| compound | symmetry | case | experimental value | theory | remark | average volume per atom [Å3/atom] |
|---|---|---|---|---|---|---|
| monoclinic Ag$_2$HgSnS$_3$Se | Cm | uniaxial strain ε = +1% along [010] | - | r2SCAN | - | 25.6 |
| orthorhombic RhB | Pnma | - | - | r2SCAN | - | 9.7 |
| hexagonal Y$_3$Rh$_2$LiIn$_3$ | P$\bar{6}$2m | - | - | r2SCAN | - | 21.3 |
| laitakarite (Bi$_4$Se$_3$) | R$\bar{3}$m | - | volume 30.08 Å³/atom (diffraction) | r²SCAN+rVV10 | - | 30.7 |
| monoclinic Rb$_3$NaAg$_2$Sb$_2$ | Pm | - | - | r²SCAN+rVV10 | - | 34.4 |
| Mo2WSe6 | Cm | at 1 GPa | - | GFN1-xTB (tight binding) | doubtful: it relaxed to a cell whose proportions differ from the given one's by over 8% | 19.1 |
| rhombohedral K$_4$U$_3$HfS$_8$ | R$\bar{3}$m | - | - | r²SCAN+rVV10 | - | 25.2 |
| tetragonal CaTm$_5$MgS$_8$ | P4$_2$/mmc | - | - | r2SCAN | - | 21.3 |
| orthorhombic ordered Sc$_{0.75}$Ga$_{0.25}$N | Cmmm | - | - | PBEsol | - | 10.8 |
| trigonal In$_3$Al$_2$GaSb$_6$ | P31m | - | - | r2SCAN | - | 32.1 |
| Cs3Nb2Cl9 | P63/mmc | - | - | r²SCAN+rVV10 | - | 28.9 |
| monoclinic GaAlO$_3$ | C2/m | - | - | r2SCAN | - | 9.8 |